The first ionization energy is 684 kJ/mol for molybdenum (Mo), 737 kJ/mol for nickel (Ni), 598 kJ/mol for uranium (U), 720 kJ/mol for rhodium (Rh), 528 kJ/mol for praseodymium (Pr) and 868 kJ/mol for cadmium (Cd).